First-principles data

crystal  symmetry  case  theory  remark  result  measured
monoclinic B3Ca5FO9  Cm, No. 8  -  vdW-DF  -  calculated band-gap energy 4.6 eV  -
Al3Os/a-ZrO2 interface  -  -  DFT (r2SCAN)  a learned potential made the glass; this method failed a lab check: effective work function on HfO₂  gate electrode EWF 3.702 eV  -
tetragonal InMg2Rh4Sn  P4/mmm, No. 123  -  DFT (r2SCAN)  -  D(EF) with spin-orbit interaction 0.18 per eV per atom  -
SrSc2MgAu4  R-3m  -  DFT (r2SCAN)  -  calculated band gap with SOC 0.00 eV  -
ScAgCuSi  F-43m  -  PET-MAD-S 1.6 (machine-learned potential)  -  lowest zone-center optical phonon frequency (negative if imaginary) 121.1 cm^-1  -
trigonal O6SSnSr  P312, No. 149  -  HSE06+BSE  -  ground-state direct-exciton binding energy 0.858 eV; BSE refractive index at 589 nm 1.855  -
tetragonal Al8Fe4Np  I4/mmm, No. 139  -  DFT (r2SCAN)  -  interband part of Im ε(ω) at a photon energy of 0.5 eV 51; interband part of Im ε(ω) at a photon energy of 0.75 eV 45; interband part of Im ε(ω) at a photon energy of 1 eV 35; interband part of Im ε(ω) at a photon energy of 1.25 eV 33; interband part of Im ε(ω) at a photon energy of 1.5 eV 31; interband part of Im ε(ω) at a photon energy of 2 eV 24  -
Ca3Au4Al7  C2/m  -  DFT (r2SCAN)  -  C46 -3.1 GPa  -
TeO2  Ima2  -  rev-vdW-DF2  -  harmonic average of the effective mass of holes over crystal directions 1.214 m_0  -
Mg6AlO8  Fm-3m  -  DFT (r2SCAN)  -  volume 10 Å³/atom  -
tetragonal NbTa8  I4/mmm, No. 139  -  DFT (r2SCAN)  -  electric field gradient Vzz at Nb 1.07 ×10²¹ V/m²; η of the EFG at Nb 0.00; magnitude of the Nb quadrupole coupling constant 8.25 MHz; highest pure quadrupole resonance frequency of niobium 1.38 MHz  -
trigonal Ag2Cu3Ni  P-3m1, No. 164  -1% [0001] uniaxial strain  OFR2  -  volume 13 Å³/atom  -
amorphous Ta0.9Sn0.1O2.45 on 4H-SiC  -  -  DFT (r2SCAN)  a learned potential made the glass  density of the dielectric 6.741 g cm⁻³; optical permittivity of the dielectric 3.828  -
orthorhombic B4ErMo  Pbam, No. 55  (211) face, Mo2B7 termination above Er2B, from the bulk band edges  DFT (r2SCAN)  4f levels left out  surface IP 4.3 eV  -
Sc2TiO5  Cmc21  Ca substituting for Sc (site 1 of 2), 1 in 12  LDA+U  -  cell spin magnetic moment 1 μ_B; maximum local spin moment 0.466 μ_B  -
MgP2  P43212  electrons  r2SCAN+SOC  -  300 K Seebeck coefficient when doped to 1e+18 carriers per cubic centimeter -524 μV K⁻¹; 300 K Seebeck coefficient when doped to 1e+19 carriers per cubic centimeter -326 μV K⁻¹; 300 K Seebeck coefficient when doped to 1e+20 carriers per cubic centimeter -136 μV K⁻¹; 300 K Seebeck coefficient when doped to 1e+21 carriers per cubic centimeter -37 μV K⁻¹  -
TaNb2Si6  C222  -  DFT (PBEsol)  -  N(E) within ~0.4 eV of EF 0.321 states/eV per atom  -
Mg2PdAu8  C2/m  -  DFT (r2SCAN)  -  avg. Bader charge (Mg) 1.65 e; avg. Bader charge (Pd) -0.34 e; avg. Bader charge (Au) -0.37 e  -
CaAl2Si2-type As2BaCd2  -  p-type carriers  r2SCAN+SOC  The undoped crystal's own electrons and holes change the coefficient by 10 μV/K or more up to 10¹⁹ per cm³ at 900 K, and the second set's often at heavier doping and lower temperature too. Those values hang on the gap, and on giving electrons and holes the same relaxation time. r2SCAN usually makes a gap too narrow. HSE06 gives these bands a gap of 0.88 eV  peak thermoelectric power factor per relaxation time at 300 K 7.1 ×10¹⁰ W/(m K² s); peak thermoelectric power factor per relaxation time at 600 K 25 ×10¹⁰ W/(m K² s); peak thermoelectric power factor per relaxation time at 900 K 49 ×10¹⁰ W/(m K² s)  -
Ag2WO4  Pnn2  -  r2SCAN+rVV10, corrected for spin-orbit coupling  -  calculated direct gap Eg^dir 1.57 eV  optical gap = 3.22 eV (at an unstated temperature, on a commercial sample)
SrCaS2  R-3m  -  r2SCAN+rVV10  -  energy above the convex hull 13 meV/atom; cohesive energy 5.05 eV/atom; volumetric mass density 3.19 g cm⁻³  -
BeAl2SiN4  I-42m  electrons  r2SCAN+SOC  -  peak τ-scaled power factor σS²/τ at 300 K under the constraint abs(S) ≥ 100 μV K⁻¹ 2.8 ×10¹⁰ W/(m K² s); peak τ-scaled power factor σS²/τ at 600 K under the constraint abs(S) ≥ 100 μV K⁻¹ 19 ×10¹⁰ W/(m K² s)  -
tetragonal CuNiRu  I4mm, No. 107  -  r2SCAN+rVV10  -  ΔHf 0.2 eV/atom  -
tetragonal F7Fr3Pb2  I4/mmm, No. 139  -  DFT (r2SCAN)  -  CBM effective mass 0.57 m_0  -
orthorhombic ordered Zn0.5Cd0.5At2  P222_1, No. 17  +3.6% [010]/[001] shear strain  DFT (PBEsol)  without LO-TO splitting  highest optical phonon frequency at Γ 171 cm^-1  -
rhombohedral NpSc3Se8Tl4  R-3m, No. 166  -  r2SCAN+rVV10  -  energy above the convex hull 15 meV/atom; cohesive energy 4.46 eV/atom; volumetric mass density 7.07 g cm⁻³  -
trigonal F6Li2Pa  P-31m, No. 162  -  DFT (r2SCAN)  -  abs(m_spin) on Pa (SOC) 0.75 μ_B; total spin magnetization with SOC 0.95 μB per formula unit  -
orthorhombic BaCuLaO6Ti  Pmma, No. 51  -  DFT (r2SCAN)  -  Cu 3d PDOS per atom integrated over occupied states 8.9; VBM-referenced center of mass of the occupied Cu 3d partial DOS -3.58 eV; Ti 3d PDOS per atom integrated over occupied states 2.0; VBM-referenced center of mass of the occupied Ti 3d partial DOS -3.57 eV; O 2p PDOS per atom integrated over occupied states 5.0; VBM-referenced center of mass of the occupied O 2p partial DOS -2.58 eV  -
monoclinic O7Rb2Se2  C2/c, No. 15  -  DFT (r2SCAN)  -  Rb 4p PDOS per atom integrated over occupied states 6.0; VBM-referenced center of mass of the occupied Rb 4p partial DOS -7.63 eV; Se 4p PDOS per atom integrated over occupied states 1.5; VBM-referenced center of mass of the occupied Se 4p partial DOS -4.82 eV; O 2p PDOS per atom integrated over occupied states 4.9; VBM-referenced center of mass of the occupied O 2p partial DOS -1.82 eV  -
tetragonal Bi3Cl3O4Sr  I4mm, No. 107  -  hybrid DFT (HSE06)  -  calculated band-gap energy 1.7 eV  -
YBiTeO6  P-31c  electrons  HSE06+SOC  -  900 K Seebeck coefficient when doped to 1e+18 carriers per cubic centimeter -699 μV K⁻¹; 900 K Seebeck coefficient when doped to 1e+19 carriers per cubic centimeter -501 μV K⁻¹; 900 K Seebeck coefficient when doped to 1e+20 carriers per cubic centimeter -309 μV K⁻¹; 900 K Seebeck coefficient when doped to 1e+21 carriers per cubic centimeter -133 μV K⁻¹  -
MnPtI4  P42/mcm  -  r2SCAN+U+rVV10  -  volume 41 Å³/atom  -